Calculated properties

Within DFT (PBE), zincblende AlP is found to have a lattice parameter a of 5.508 angstrom, a calculated density of 2.304 g/cm^3, a mean nearest-neighbour (NN) spacing of 2.385 angstrom and an avg. distance from Al to its 4 NNs of 2.385 angstrom. Experiment gives it a = 5.467 Å (300 K) and a density of 2.401 g/cm³ (zincblende).
Within DFT (PBE), WMo₅N₆ [C2/m] is found to have a lattice parameter a of 12.45 angstrom, a cell parameter along the b axis of 2.863 angstrom, a lattice parameter c of 7.553 angstrom, a calculated density of 10.24 g/cm^3, a mean nearest-neighbour (NN) spacing of 2.172 angstrom and a cell angle beta (conventional cell) of 115.7 deg.
MoNbSe4 [P-6m2] was studied in PBE+D3(BJ), where its lattice parameter a equals 3.347 angstrom, its lattice parameter c equals 12.58 angstrom, its calculated density equals 6.870 g/cm^3, its mean nearest-neighbour (NN) spacing equals 2.558 angstrom, its minimum distance from Se to its nearest neighbors equals 2.539 angstrom and its longest Se bond length in the first coordination shell equals 2.578 angstrom.
zincblende ZnSe [F-43m] was studied in DFT (PBEsol), where its lattice parameter a equals 5.629 angstrom, its calculated density equals 5.375 g/cm^3, its mean nearest-neighbour (NN) spacing equals 2.438 angstrom and its avg. distance from Zn to its 4 NNs equals 2.438 angstrom. Experimentally, it has a = 5.67 Å (298 K) and a density of 5.28 g/cm³ (sphalerite).
Within r2SCAN meta-GGA, ordered Ge₀.₇₅Si₀.₂₅ [P-4m2] ((001) biaxial strain, ε = +1.5%) is found to have a lattice parameter a of 4.027 angstrom, a lattice parameter c of 5.542 angstrom, a calculated density of 4.544 g/cm^3, a mean nearest-neighbour (NN) spacing of 2.435 angstrom, a minimum distance from Ge to its nearest neighbors of 2.426 angstrom and a longest Ge bond length in the first coordination shell of 2.463 angstrom.
Within r2SCAN meta-GGA, antifluorite Rb₂Se [Fm-3m] is found to have a lattice parameter a of 8.052 angstrom, a calculated density of 3.179 g/cm^3, a mean nearest-neighbour (NN) spacing of 3.487 angstrom, a minimum distance from Rb to its nearest neighbors of 3.487 angstrom and a longest Rb bond length in the first coordination shell of 3.487 angstrom. Experimentally, it has a = 8.01 Å (quoted from the D'Ans-Lax handbook) and a density of 3.22 g/cm³ (cubic, 298 K).
BeCl₂ [C2/c] was studied in r2SCAN+D3(BJ), where its lattice parameter a equals 7.325 angstrom.
Within DFT (PBEsol), tetragonal MgH₂ is found to have a lattice parameter a of 4.473 angstrom, a lattice parameter c of 3.008 angstrom, a calculated density of 1.453 g/cm^3 and a mean nearest-neighbour (NN) spacing of 1.926 angstrom. When MgH2 (P42/mnm) is measured, a = 4.503, c = 3.012 Å (α, rutile type) and the density is 1.45 g/cm³ (tetragonal, 298 K).
L12 ScAl₃ was studied in DFT (PBEsol), where its lattice parameter a equals 4.068 angstrom, its calculated density equals 3.105 g/cm^3, its mean nearest-neighbour (NN) spacing equals 2.877 angstrom and its avg. distance from Sc to its 12 NNs equals 2.877 angstrom. Experiment gives ScAl3 (Pm-3m) a = 4.1 Å (Cu3Au type) and a density of 3.032 g/cm³ (X-ray density).
Within r2SCAN meta-GGA, rhombohedral perovskite LaAlO₃ is found to have a lattice parameter a of 5.364 angstrom, a lattice parameter c of 13.10 angstrom, a calculated density of 6.530 g/cm^3, a mean nearest-neighbour (NN) spacing of 2.025 angstrom, a minimum distance from Al to its nearest neighbors of 1.901 angstrom and a longest Al bond length in the first coordination shell of 1.901 angstrom. In the lab, LaAlO3 (R-3c) shows a = 3.791 Å (perovskite, 298 K, pseudo-cubic) and a density of 6.51 g/cm³ (pseudocubic perovskite, single crystal, 298 K).
VCl₃ [R-3] was studied in rVV10 (remark: not the ground state), where its lattice parameter a equals 6.014 angstrom, its lattice parameter c equals 17.16 angstrom, its calculated density equals 2.916 g/cm^3, its mean nearest-neighbour (NN) spacing equals 2.393 angstrom, its minimum distance from Cl to its nearest neighbors equals 2.393 angstrom and its longest Cl bond length in the first coordination shell equals 2.396 angstrom. In the lab, VCl3 (R-3) shows a = 6.012 Å (BiI3 type) and a density of 2.87 g/cm³ (X-ray density).
Within DFT (PBE), a sheet of InTe is found to have a lattice parameter a of 4.383 angstrom and a thickness between the outermost atoms of 5.594 angstrom.